Calculated properties

[SevenNet-0+D3(BJ) (machine-learned potential)] BiSbTe₃ in C2/m, two-dimensional crystal, 1L: cleavage energy = 0.43 J/m2
[PBE+D3] ordered Ge₀.₅Si₂.₅N₄ in I4̄: calculated widest gap near the Fermi level = 3.581 eV, calculated gap between filled and empty levels = 3.581 eV
[r2SCAN+D3(BJ)] ZrPtS₂Se₂ in Pm, two-dimensional crystal, 1L: cleavage energy = 0.38 J/m2
[LAK] TiNbO₄ in Cmmm: density of states within about 0.2 eV of the Fermi level = 0.525 states/eV per atom
[LDA] γ′-Ni₃Ga: density = 9.61 g/cm³, states at Fermi level = 1.09 per eV per atom
[r2SCAN+rVV10, from the Fermi surface] Nb₆C₇ in P3̄m1: mean plasma frequency = 3.48 eV
[r2SCAN] Ta₂CrB₂ in P4/mbm: density = 12.82 g/cm³, energy above competing phases = -21 meV/atom, cohesive energy = 7.08 eV/atom, states at Fermi level = 0.27 per eV per atom
[rev-vdW-DF2] B2 WMo in Pm-3m, (110) surface, 17.8 Å film: calculated band gap = 0.00 eV
[r2SCAN] NaReO(PO₄) in C2/c: largest atomic moment = 1.12 μB, magnetisation = 0.00 T, lead of parallel spins over the best other order = -290.2 meV per magnetic atom
[PBE] CuY in Pm3̄m: elastic constant C44 = 36.58 GPa, Poisson's ratio (Hill average) = 0.285, longitudinal speed of sound in a polycrystal = 4.411 km/s, transverse speed of sound in a polycrystal = 2.421 km/s, elastic Debye temperature = 290.8 K; vs experimental value: C44 32.3 GPa (300 K, experiment quoted from Morris et al. 2004), Poisson's ratio 0.3 (from measured elastic constants); CuY (Pnma): Debye temperature 260 K (calorimetric, calorimetry 2-80 K)
[r2SCAN+rVV10] BiGaSe₃ in C2/m: density = 6.17 g/cm³, energy above competing phases = 82 meV/atom, cohesive energy = 3.22 eV/atom
[HSE06] InGe₂SCl in P3m1: calculated band gap = 1.19 eV
[PBE] AgAl in P3m1: density of states within about 0.2 eV of the Fermi level = 0.263 states/eV per atom, mean Fermi velocity = 8.954 10⁵ m/s
[PBE] Pd₁₃Ga₅ in C2/m: density = 10.57 g/cm³, energy above competing phases = 1 meV/atom, cohesive energy = 3.95 eV/atom, states at Fermi level = 0.29 per eV per atom
[PBE] InBN₂ in P4̄m2: elastic constant C13 = 141.5 GPa, elastic constant C33 = 407.4 GPa, elastic constant C44 = 112.8 GPa, Poisson's ratio (Hill average) = 0.273, longitudinal speed of sound in a polycrystal = 7.477 km/s, transverse speed of sound in a polycrystal = 4.180 km/s
[r2SCAN] α-GeTe in R3m, at 1 GPa: lattice constant a = 4.167 Å, lattice constant c = 10.81 Å, density = 6.136 g/cm³, mean distance to the nearest neighbour = 2.808 Å, shortest distance from Te to its first shell of neighbours = 2.808 Å, longest distance from Te to its first shell of neighbours = 3.230 Å; vs experimental value: GeTe (R3m) at ambient pressure: density 6.14 g/cm³; GeTe (rhombohedral, R3m) at ambient pressure: a = 4.17, c = 10.71 Å
[r2SCAN+rVV10] AcCrS₃ in Imma: volume = 20.9 Å³/atom
[r2SCAN] NiBe₆BC₂ in I4/mmm, NSP calculation: shear modulus = 174 GPa, Young's modulus = 404 GPa
[Boltzmann equation in r2SCAN] stannite CuZn₂GaS₄, temperature: 300: mean lattice thermal conductivity in r2SCAN at 300 K = 16.2 W/(m K), lattice thermal conductivity in its worst direction at 300 K by the Boltzmann equation in r2SCAN = 15.87 W/(m K), ratio of the best direction's lattice thermal conductivity to the worst's at 300 K by the Boltzmann equation in r2SCAN = 1.06, mean width of the phonons, as a share of their frequency, at 300 K by the Boltzmann equation in r2SCAN = 2.3 %, share of the lattice thermal conductivity that is tunnelling between modes at 300 K by the Boltzmann equation in r2SCAN = 1 %
[optB86b-vdW] HfNbC2 in P4/mmm: density of states within about 0.2 eV of the Fermi level = 0.307 states/eV per atom, mean Fermi velocity = 6.897 10⁵ m/s
[r2SCAN+rVV10] rock-salt cesium iodide: density = 3.82 g/cm³, cohesive energy = 2.88 eV/atom; vs experimental value: CsI (Pm-3m): cohesive energy 127 kcal/mol (eight-coordinate structure); CsI (cubic, Pm-3m): density 4.51 g/cm³ (298 K)
[PET-OMAD-S (machine-learned potential)] CaPt₅ in P6/mmm: volume = 17.8 Å³/atom
[HSE06@PBE] Li8S3O in Pm-3m: calculated band gap = 4.08 eV
[HSE06] orthorhombic germanium monosulfide: calculated band gap = 1.71 eV; vs experimental value: band gap 1.8 eV (orthorhombic)